β-pyrochlore CsOs2O6 by SCAN => ΔEf -1.35 eV/atom
β-alane by r2SCAN => ΔEf -0.06 eV/atom [observed: formation enthalpy = -8.001 kJ/mol (powder, DSC)]
Bi1.75Ir0.25Te3 (#166), random mixed crystal by r2SCAN+rVV10 => ΔEf -0.23 eV/atom
Cs3KRb2Au3Cl3 (#8) by optB88-vdW (remark: doubtful: it includes the strain energy of another functional's geometry) => ΔEf -1.29 eV/atom
V2In (#139) by RPA@r2SCAN => ΔEf -0.02 eV/atom
Ge2Te3 (#162) by BEEF-vdW => ΔEf -0.03 eV/atom
Ti6MnCo (#139) by SevenNet-0 (machine-learned potential) => ΔEf -0.21 eV/atom
GdAgO3 (#57) by r2SCAN => ΔEf -1.95 eV/atom
Re3CN (#160) by r2SCAN => ΔEf 0.06 eV/atom
Sr2Rh3Sb2 (C2/m) by r2SCAN => ΔEf -0.63 eV/atom
BaPaUO6 (#163) by r2SCAN => ΔEf -3.60 eV/atom
CaPt4Ge12 (#204) by r2SCAN => ΔEf -0.32 eV/atom
Pb4SeSTe2 (I-4) by SevenNet-l3i5 (machine-learned potential) => ΔEf -0.32 eV/atom
Sr3Ga2O6 (#139) by r2SCAN+rVV10 => ΔEf -2.72 eV/atom
BaMg4Ge3 (#123) by MS1 => ΔEf -0.42 eV/atom
Ba2SrCaP2O (#67) by PBEsol => ΔEf -1.66 eV/atom